SnTi2Te6 (C2/m)
functional: rVV10
average volume per atom: 30.8 Å³/atom

Ba3SrTaNbO9 (P3m1), +3% biaxial strain in the (0001) plane
functional: MACE-MPA-0 (machine-learned potential)
average volume per atom: 16.6 Å³/atom

Ta3Nb3GaPt (R3), 1 + 1 superlattice
functional: r²SCAN
average volume per atom: 17.3 Å³/atom

Cs2CuBr4 (Pnma)
functional: r2SCAN+U+rVV10
average volume per atom: 36.1 Å³/atom
measured: volume = 37.30 Å³/atom (diffraction)

Cs2Au2ZrTe4 (C222)
functional: r2SCAN+rVV10
average volume per atom: 34.9 Å³/atom

Sn6S2PoTe3 (C2/m), +0.75% uniaxial strain along [010]
functional: r²SCAN
average volume per atom: 30.4 Å³/atom

Ti5Nb2O14 (Cmmm)
functional: r2SCAN+U
average volume per atom: 10.9 Å³/atom

Tm2S3 (Ia-3)
functional: r²SCAN
average volume per atom: 24.3 Å³/atom
measured: volume = 24.35 Å³/atom (diffraction)

CaIn2O4 (Fd-3m), -3.6% biaxial strain in the (001) plane
functional: SevenNet-0 (machine-learned potential)
average volume per atom: 14.4 Å³/atom

MgCu2SiSe4 (I-42m)
functional: PBEsol+D3(BJ)-ATM
average volume per atom: 21.0 Å³/atom
measured: MgCu2SiSe4 (Pmn21): volume = 21.98 Å³/atom (293 K, diffraction)

pyrite-type PtN2
functional: HSE
average volume per atom: 9.1 Å³/atom

calcite-type AlBO3 (R-3c)
functional: r2SCAN+rVV10
average volume per atom: 7.8 Å³/atom
measured: volume = 7.91 Å³/atom (diffraction)